Measurements on Pt on SiO2 (amorphous) find a Schottky barrier for electrons of 4.3 eV (film, 300 K, photoelectric threshold, metal into oxide, internal photoemission). r²SCAN+rVV10 with HSE06 band edges gives Pt(111) on SiO2(100) (rutile structure) a barrier height ΦBn of 3.18 eV. r2SCAN predicts that GeSmTi (I4/mmm, No. 139) has an imaginary part of the interband dielectric function at 3 eV of 13 and an imaginary part of the interband dielectric function at 5 eV of 8.6. r2SCAN predicts that BiIn₅Mg₂ (Pbam, No. 55) has a bandwidth of hyperbolic dispersion of 0.00 eV and an avg. Im ε_inter for λ from 800 to 2500 nm of 86. HSE06 predicts that Al₄As₄InSb (I4̄m2, No. 119) (+1.6% biaxial strain in the (001) plane) has a theoretical bandgap energy of 1.60 eV. r²SCAN+rVV10 predicts that Br₅CGd₃ (P1̄, No. 2) has a first-neighbor distance r(C–C) of 1.41 angstrom, a distance between the nearest gadolinium and carbon atoms of 2.21 angstrom and a distance between the nearest gadolinium and bromine atoms of 2.79 angstrom. HSE06 predicts that interstitial W (Wᵢ) in CN₄Si₂ (Aea2, No. 41) has a (0/−1) acceptor level above the valence band of 4.04 eV, a (0/−1) acceptor level below the conduction band of 1.75 eV, a (−1/−3) transition level above the valence band of 5.10 eV and a (−1/−3) transition level below the conduction band of 0.69 eV. r²SCAN with HSE06 band edges predicts that a P-on-Al antisite (P_Al) in Al₂InP₃ (Cc, No. 9) (site 4a at 0.0 0.42 1) has a (+2/+1) double donor level above the valence band of 1.24 eV, a (+2/+1) double donor level below the conduction band of 1.08 eV, a (+1/0) donor level above the valence band of 1.48 eV, a (+1/0) donor level below the conduction band of 0.84 eV, a (0/−1) acceptor level above the valence band of 2.16 eV and a (0/−1) acceptor level below the conduction band of 0.16 eV. When CrP4 (C2/c) is measured, the bulk modulus is 132.3 GPa (powder, X-ray diffraction in a diamond anvil cell). r2SCAN predicts that chromium tetraphosphide (C2/c, No. 15) has a K0 of 96 GPa. r2SCAN gives Fe2Pd9Cu (P4/mmm) a distance between the nearest iron and palladium atoms of 2.68 angstrom, a first-neighbor distance r(Pd–Pd) of 2.72 angstrom and a distance between the nearest palladium and copper atoms of 2.73 angstrom. r2SCAN gives La6Pt4Sn (Cmcm) a Bader volume averaged over La sites of 24.8 Å³, a Bader volume averaged over Pt sites of 33.7 Å³ and a Bader volume averaged over Sn sites of 46.1 Å³. r2SCAN predicts that AsCaGaIr₂ (P4/nmm, No. 129) has a modulus of elasticity in shear of 52.6 GPa, an elastic modulus of 141 GPa, a Poisson's ratio σ of 0.34, a density ρ of 10.6 g/cc, a hydrostatic bulk modulus of 149 GPa and a universal anisotropy factor AU of 0.16. r²SCAN+rVV10 gives C13H15Cl2NO2 (P-1) an E_above_hull of 182 meV/atom, an E_coh of 4.75 eV/atom and a density ρ of 1.46 g/cc. r2SCAN predicts that Rb4K3Au3O2 (Immm) has an E_above_hull of 27 meV/atom, an E_coh of 2.50 eV/atom, a density ρ of 4.51 g/cc and a DFT+SOC formation energy of -0.674 eV/atom. r2SCAN predicts that BiCu₂Sc₅ (I4/mcm, No. 140) has a distance between the nearest scandium and copper atoms of 2.71 angstrom and a distance between the nearest scandium and bismuth atoms of 3.03 angstrom. r²SCAN+U predicts that Cu₃Mn₄O₁₂Yb (Im3̄, No. 204) has a density of states at the Fermi level with spin-orbit coupling of 0.35 per eV per atom. PBE0 predicts that a Si–In defect pair (Si_Hf–In_Hf) in m-hafnium(IV) oxide (remark: some electrons of In_Hf–Si_Hf(-2) may be the host's own; some electrons of In_Hf–Si_Hf(-3) may be the host's own) has a (−2/−3) triple acceptor level above the valence band of 5.69 eV. r²SCAN+rVV10 gives a neutral Y vacancy (site 2 of 2) in Y3MoC3 (Cmcm) (28-atom cell, from the pure elements) an E_f of 5.34 eV. r2SCAN gives cobalt monotelluride (R3m, No. 160) a Co spin moment magnitude (with SOC) of 1.12 μ_B. r²SCAN+rVV10 predicts that Ag2HgSnS4 (Pmn21) has a hole effective mass along a of 0.31 m₀, a hole effective mass along the c axis of 1.8 m₀ and a hole eff. mass (b direction) of 2.0 m₀. r²SCAN with HSE06 band edges gives substitutional Al on the Si site (Al_Si) in O₆Si₂Ti (C2/c, No. 15) (in the growth that favours it most) (remark: further charges may be stable) a formation energy (EF = Eg/2) of 1.00 eV. LDA predicts that In₂S₈Zn₅ (I4̄m2, No. 119) has a modulus of elasticity in shear of 30 GPa and an elastic modulus of 77 GPa. PET-OMat-S (machine-learned potential) gives Al₂Ca₃Ge₄ (C2/m, No. 12) a Hill shear modulus of 26.94 GPa, an E_VRH of 68.14 GPa, a Poisson's ratio (Voigt–Reuss–Hill average) of 0.265, a longitudinal sound velocity vl (polycrystalline) of 4.710 km/s, a polycrystalline shear wave velocity of 2.665 km/s and a ΘD (elastic) of 312.1 K. r²SCAN+U shifted to the HSE06 gap predicts that FeO₄Ru (P2₁/c, No. 14) has a theoretical absorption edge offset above Eg of 0.17 eV, a direct absorption edge (α = 10 μm⁻¹) of 1.79 eV, a direct optical absorption coefficient α at λ = 589 nm of 27 per μm and a η_max of an ideal 0.5 μm thick solar cell (direct transitions only) of 27.1 %. r2SCAN gives PbSe₆Sr₅ (C2/m, No. 12) an electronic band gap at the r2SCAN level without SOC of 2.87 eV. r²SCAN with spin–orbit coupling gives p-type carriers in alpha-N₂SZr₂ (remark: The undoped crystal's own electrons and holes change the coefficient by 10 μV/K or more up to 10¹⁸ per cm³ at 900 K, and the second set's often at heavier doping and lower temperature too. Those values hang on the gap, and on giving electrons and holes the same relaxation time. r2SCAN usually makes a gap too narrow. HSE06 gives these bands a gap of 1.42 eV) a Seebeck coefficient (1e+18 cm⁻³ doping, 900 K) of 482 μV K⁻¹, a Seebeck coefficient (1e+19 cm⁻³ doping, 900 K) of 369 μV K⁻¹, a Seebeck coefficient (1e+20 cm⁻³ doping, 900 K) of 191 μV K⁻¹ and a Seebeck coefficient (1e+21 cm⁻³ doping, 900 K) of 81 μV K⁻¹. r²SCAN+rVV10 gives KMo₂O₈Y (Pbcn, No. 60) a theoretical bandgap energy of 3.93 eV. HSE06 gives the CsF₆LaRb₂ (010) surface (C2/m, No. 12) (7.0 Å film) a nearest-neighbor distance averaged over all atoms of 2.441 angstrom, a slab thickness d between the centres of the outermost atoms of 5.041 angstrom and a minimum nearest-neighbour distance of 2.261 angstrom. r2SCAN gives FePd5Au2 (I4/mmm) a Fe atomic magnetic moment μ(Fe) of 3.60 μ_B and an Au atomic magnetic moment μ(Au) of 0.05 μ_B. r²SCAN+rVV10 gives a-Hf₂₉.₄La₄.₈O₆₅.₉ (remark: a learned potential made the glass) a ⟨Z*⟩ of Hf of 4.92 e, a ⟨Z*⟩ of La of 4.31 e and a ⟨Z*⟩ of O of -2.50 e. PBEsol predicts that dihafnium silicide (I4/mcm, No. 140) has a K0 of 149 GPa. r²SCAN+rVV10 gives FeOTe (Pmma, No. 51) a mean atomic volume of 16.7 Å3/atom. r2SCAN predicts that O₉Sb₂Zn₄ (P3̄c1, No. 165) has a density ρ of 6.56 g/cc, an energy relative to competing phases of 44 meV/atom and an E_coh of 4.02 eV/atom.